Computed values

When Sb2S3 [Fddd] is calculated with DFT-PBEsol, the V/N is 25.9 A^3/atom. Experimentally, Sb2S3 (Pnma) has a volume of 24.41 Å³/atom (diffraction). We ran PET-OMat-S (machine-learned potential) on ordered Cd0.25Mg0.75O [R3m] and found that its V/N is 13.4 A^3/atom. We ran PET-OMat-S (machine-learned potential) on Ag2B2Te2SSe [C2] and found that its V/N is 21.0 A^3/atom. When Nd4GaSbS9 [Aea2] is calculated with DFT (r2SCAN), the V/N is 23.8 A^3/atom. In the lab, Nd4GaSbS9 (Aea2) shows a volume of 23.14 Å³/atom (293 K, diffraction). We ran LDA+U on Y2Ir3Ga [R-3m] and found that its V/N is 17.1 A^3/atom. We ran DFT (LDA) on CsYS2 [R3m] and found that its V/N is 27.2 A^3/atom. When AlAs [P4_2/mnm] is calculated with PET-OMAD-S (machine-learned potential), the V/N is 24.0 A^3/atom. Experiment gives AlAs (F-43m) a volume of 22.67 Å³/atom (diffraction). When Y2InGe2 [P4/mbm] is calculated with DFT (r2SCAN), the V/N is 22.8 A^3/atom.